DFT results

K3Pb2PaS6 [C2/m] | hybrid DFT (HSE06) | calculated electronic band gap: 2.68 eV
CoPd5 [P-6m2], biaxially strained by -0.8% in the (0001) plane | MVS | calculated electronic band gap: 0.00 eV
CdMoF6 [R-3], biaxially strained by -1.6% in the (0001) plane | hybrid DFT (HSE06) (remark: doubtful: it relaxed to a cell whose proportions differ from the given one's by over 8%) | calculated electronic band gap: 2.31 eV
Ba2ZnUO6 [Fm-3m] | hybrid DFT (HSE06) | calculated electronic band gap: 3.62 eV
Ca2BeSi2O7 [P-421m] | GW (G0W0@r²SCAN) | calculated electronic band gap: 8.31 eV
MgCoRuSn [F-43m] | DFT (r2SCAN) | calculated electronic band gap: 0.00 eV
ZnNiVO4 [C2221] | hybrid DFT (HSE06) | calculated electronic band gap: 2.94 eV
Ca2BiF [Cmcm] | hybrid DFT (HSE06) | calculated electronic band gap: 1.06 eV
BeNaAgSiSe4 [I-4], 100% unlike-species pairs, I-4 ordering | HSE12s | calculated electronic band gap: 2.80 eV
(0 1 0)-oriented NbCoAl surface [Pnma], film 5.8 angstroms in thickness | MS0 | calculated electronic band gap: 0.00 eV
TaNbCr4 [F-43m] | OFR2 | calculated electronic band gap: 0.00 eV
Ra(OH)Cl [Pnma] | hybrid DFT (HSE06) | calculated electronic band gap: 6.17 eV
ReO3-type UO3 | hybrid DFT (HSE06) | calculated electronic band gap: 3.27 eV [experiment: band gap = 2.17 eV (experimental value quoted from Idriss)]
Fe4NiGe2 [R-3m] | hybrid DFT (HSE06) | calculated electronic band gap: 0.00 eV
Mg3VS4 [Pm-3m] | r²SCAN+rVV10 | calculated electronic band gap: 1.85 eV
Hf2ZrPd4Ge2Si2 [Immm] | DFT (PBEsol) | calculated electronic band gap: 0.00 eV